{"compound": "(NH4)2CuBr4·2H2O", "space_group": "P4_2/mnm, No. 136", "method": "r²SCAN+rVV10 shifted to the HSE06 gap", "refractive index at 589 nm (across c)": 1.84, "refractive index at 589 nm (along c)": 1.76, "lab value": "refractive index 1.77 (powder, at 589 nm, in the basal plane, grain immersion in white light), refractive index 1.725 (powder, at 589 nm, along c, grain immersion in white light)"}
{"compound": "K2PuSbTe4", "space_group": "P2/m", "method": "r²SCAN+rVV10 shifted to the HSE06 gap", "refractive index at 589 nm (along b)": 2.88, "refractive index at 589 nm (perpendicular to the ab plane)": 2.89, "refractive index at 589 nm (along a)": 3.54}
{"compound": "SnHfS4", "space_group": "P2/m, No. 10", "method": "r²SCAN+rVV10 shifted to the HSE06 gap", "refractive index at 589 nm (at 4° from c)": 2.67, "refractive index at 589 nm (along b)": 3.31, "refractive index at 589 nm (nearly perpendicular to the bc plane)": 3.67}
{"compound": "CsSbO3", "space_group": "R-3, No. 148", "method": "r²SCAN+rVV10 shifted to the HSE06 gap", "refractive index at 589 nm (across c)": 1.82, "refractive index at 589 nm (along c)": 1.80}